## CrY₂N₄ in P2₁/m, #11
r2SCAN with spin–orbit coupling results
thermopower of the undoped material at 900 K assuming DOS-proportional scattering: -166 μV/K

## ZnNi₃Sr₃ in Cmcm, #63
r²SCAN results
density of states at the Fermi energy: 0.59 per eV per atom

## Bi3(O2)(PO4)3 in C2
r²SCAN results
spontaneous polarisation: 0.9 μC/cm²
ferroelectric switching barrier (upper bound): 17.9 meV atom⁻¹
potential-well depth of the polar phase (upper limit): 17.9 meV atom⁻¹
E_nonpolar − E_polar: 17.9 meV atom⁻¹

## Al₂GaNb in I4̄m2, #119
r²SCAN results
plasma energy ħω_p: 1.37 eV
vF,rms: 2.61 ×10⁵ m/s
resistivity–mean free path product (ρλ): 80.0 ×10⁻¹⁶ Ω m²
smallest principal plasma frequency: 1.00 eV
maximum Drude plasma frequency: 1.90 eV
resistivity–mean free path product along the best axis: 44.4 ×10⁻¹⁶ Ω m²

## LaSF(001)/Cs₂O(101̄4)
r2SCAN+rVV10 results
work of separation: 0.364 J/m^2
shortest interatomic distance across the interface: 3.49 Å
potential step due to the interface dipole: 2.36 eV

## CuCa₂Sb₂ in Cmc2₁, #36
HSE06 results
theoretical energy gap: 0.0 eV

## Tl₂Li₂GeTe₄ in Fmm2, #42
HSE06 results
theoretical Eg^dir: 1.01 eV

## Zr6Si2P in P-62m
r²SCAN results
electric field gradient (EFG) Vzz at silicon nuclei: 2.28 ×10²¹ V/m²
silicon electric field gradient (EFG) asymmetry parameter: 0.00
electric field gradient (EFG) Vzz at phosphorus nuclei: -2.24 ×10²¹ V/m²
phosphorus electric field gradient (EFG) asymmetry parameter: 0.00

## VCoSe₃ in Ama2, #40
r2SCAN+rVV10 results
me* along c: 2.0 m0
electron effective mass along a: 2.1 m0

## WCo2Ni6 in C2/m
r²SCAN results
theoretical band gap in the presence of spin-orbit coupling: 0.00 eV

## B2 MgLa in Pm-3m
PET-OMAD-S (machine-learned potential) results
remark: without LO-TO splitting
highest-frequency Γ mode without LO–TO splitting: 192 cm⁻¹

## CoVSi in Pnma, #62
PBEsol results
volume per atom: 12 Å3/atom
experiment: volume 12.23 Å³/atom (293 K, diffraction)